Simulation summary

Pb2H3Br [P-3m1] | SevenNet-0 (machine-learned potential) (remark: doubtful: it relaxed to a cell whose proportions differ from the given one's by over 8%) | volume 17.8 A^3/atom
FeCo<sub>2</sub>Ga [P4/mmm, tetragonal] | r2SCAN | volume 11.5 A^3/atom; vs experimental value: FeCo2Ga (Fm-3m): volume 11.80 Å³/atom (diffraction)
MgIrZn [I4mm] | PBEsol | volume 14.7 A^3/atom
Pb(NH<sub>3</sub>)<sub>2</sub>Br<sub>2</sub> [C2/m, monoclinic] | r2SCAN+rVV10 | volume 16.6 A^3/atom